Computed values

[GGA-PBEsol] alpha-NiS in P63/mmc, at 5 GPa: atomic volume = 12.4 Å^3/atom [expt.: NiS (P63/mmc) at ambient pressure: volume = 13.71 Å³/atom (300 K, diffraction)]
[GGA-PBEsol] hexagonal Au-In-Sn compound AuIn2Sn in #187: atomic volume = 23.7 Å^3/atom
[PET-MAD-S 1.6 (machine-learned potential)] trigonal C2Ge2Si3Sn in #156, -1% equibiaxial strain in (0001): atomic volume = 16.6 Å^3/atom
[GGA-PBE] Zr2MoTc3 in P63/mmc: atomic volume = 17.5 Å^3/atom
[r2SCAN+rVV10] rhombohedral potassium beryllium oxide (K2Be2O3) in #166: atomic volume = 13.9 Å^3/atom
[GGA-PBE] FeSi-type AlPt: atomic volume = 14.8 Å^3/atom
[r2SCAN+rVV10] rhombohedral F7NSi in #160: atomic volume = 15.9 Å^3/atom
[GGA-PBE] half-Heusler HfNiSi, under 4 GPa: atomic volume = 15.7 Å^3/atom
[r²SCAN] Mg2HgF6 in Pnma: atomic volume = 12.1 Å^3/atom
[r2SCAN+rVV10] rhombohedral RbICl2 (rubidium dichloroiodide) in #166: atomic volume = 32.1 Å^3/atom
[r²SCAN] rhombohedral KCN (potassium cyanide) in #166: atomic volume = 19.2 Å^3/atom
[r²SCAN] orthorhombic Zn(SeCN)2 (zinc selenocyanate) in #19: atomic volume = 22.8 Å^3/atom
[PET-OMAD-S (machine-learned potential)] rhombohedral AlBP2 in #160, under 4.5 GPa: atomic volume = 15.1 Å^3/atom
[r2SCAN+rVV10] tetragonal Ba4KOSb3 in #140: atomic volume = 35.9 Å^3/atom
[revPBE+D3(BJ)] CaSi2Ge2 in P-3m1: atomic volume = 20.0 Å^3/atom
[PET-MAD-S 1.6 (machine-learned potential)] B2 RuSc in #221: atomic volume = 16.3 Å^3/atom [expt.: volume = 16.43 Å³/atom (diffraction)]